tetragonal Mg2Ag6In (P42/mnm) | r²SCAN | N_4d(EF) of Ag in states/(eV·Ag atom) 0.038 | N_5s(EF) of In in states/(eV·In atom) 0.086 | N_5p(EF) of In in states/(eV·In atom) 0.61
orthorhombic ZrNi5P2 (Immm) | r²SCAN (remark: metallic, and in good metals electrons carry most of the heat) | ratio of bulk modulus to shear modulus 2.44 | longitudinal elastic wave velocity (vl) 6.46 km/s | sound velocity vT (shear mode) 3.33 km/s | average speed of sound 3.73 km/s | θD 482 K | κL,min 1.4 W/m·K
Hf4Co3Al16 (P4/mmm) | r²SCAN | E_f -0.40 eV/atom
triclinic Na2Cu2Si4O11·2H2O (P-1) | r²SCAN+U | number of electrons in occupied 3d states per Cu atom 9.2 | occupied Cu 3d band center relative to the valence band maximum -2.98 eV | number of electrons in occupied 1s states per H atom 0.3 | occupied H 1s band center relative to the valence band maximum -7.30 eV | number of electrons in occupied 3p states per Si atom 0.9 | occupied Si 3p band center relative to the valence band maximum -4.99 eV
NaAlSiS4 (Cmcm) | r²SCAN | electron mass parallel to the c-axis 0.17 mₑ | electron effective mass me* along the a direction 1.3 mₑ | electron effective mass along the b axis 1.5 mₑ
ScHf2Zr (R3m) | r²SCAN | Zr NQCC (absolute value) 13.1 MHz | highest NQR transition frequency for Zr 3.92 MHz
C5H6Br2S5 (P-1) | r²SCAN+rVV10 | atomic volume 15.5 A^3/atom [observed: volume = 15.77 Å³/atom (150 K, diffraction)]
cubic BAs(110) on a cubic BeS(110) substrate | r²SCAN+rVV10 with dielectric-dependent hybrid r²SCAN band edges (remark: this method missed its lab check) | CBO (BAs relative to BeS) -0.07 eV
orthorhombic YMg4Pt (Pmma) | r²SCAN | density of states at the Fermi level 0.47 per eV per atom
monoclinic Cs3VO(CO3)(O2)2 (Cm) | GW (G0W0 from r²SCAN) | calculated minimum direct band gap 5.57 eV | Z(VBM) 0.75 | QP renormalization factor Z_CBM 0.75 | bandgap calculated with spin–orbit coupling (SOC) 5.45 eV | calculated direct band gap with SOC 5.57 eV
rhombohedral Na2Zn3 (R-3m) | r²SCAN | net magnetization 0.00 μ_B/atom
hexagonal Lu5Ge3 (P63/mcm) | GGA-PBEsol | E_f -0.82 eV/atom [observed: formation enthalpy = -744.8 kJ/mol (298.15 K)]
orthorhombic BaSrMgP2 (Cmc21) | r²SCAN+rVV10 | modulus of rigidity 25.4 GPa | E-modulus 63.4 GPa | Poisson's ratio σ 0.25 | ρ_calc 3.66 g/cm3 | bulk modulus B 40.7 GPa | elastic anisotropy index Aᵁ 0.61
Mg5PdSn (P4/mmm) | r²SCAN-L | electronic DOS in a window of about ±0.2 eV centered on the Fermi energy 0.272 states/eV per atom
orthorhombic YIrGa (0 0 1) surface (Pnma), 7.7 Å thick | r²SCAN+SOC | surface energy σ 1.58 J m-2
orthorhombic CaHf2TeO8 (Cmmm) | r²SCAN | energy separation between the two highest valence bands 0.35 eV
MgGa2SiN4 (Pmn21) | a hybrid's calculation of manganese's light (HSE06 ΔSCF on r²SCAN+U's structure, scaled to measurement) | Eem(Mn²⁺) 2.108 eV
cubic Mg4P6N12S (I-43m) | r²SCAN | average net Bader charge per Mg atom 1.72 e | average net Bader charge per P atom 3.66 e | average net Bader charge per N atom -2.26 e | average net Bader charge per S atom -1.67 e
rhombohedral Pd3Ag2 (R-3m) | r²SCAN | density of states at the Fermi level 0.72 per eV per atom
monoclinic Bi5CuS8 (C2), T = 300 K | r²SCAN | median heat-carrier speed in the least thermally conductive direction 0.92 km/s | median lifetime of heat-carrying phonons along the direction of lowest thermal conductivity 21 ps
orthorhombic UWO5 (P2221) | r²SCAN+U shifted to the HSE06 gap | index of refraction along a at a wavelength of 589 nm 2.44 | refractive index along the b axis at 589 nm 1.91 | refractive index for 589 nm light polarised parallel to the c-axis 2.28
aluminium nitride | HSE | E_f -1.51 eV/atom [observed: formation enthalpy = -318 kJ/mol (hexagonal, 298.15 K)]
TiPN3 (Amm2) | r²SCAN | calculated minimum direct band gap 0.89 eV
orthorhombic ordered HgS0.25Te0.75 (Pmm2) | PET-MAD-S 1.6 (machine-learned potential) | lowest zone-center optical phonon frequency (negative if imaginary) 15.97 cm⁻¹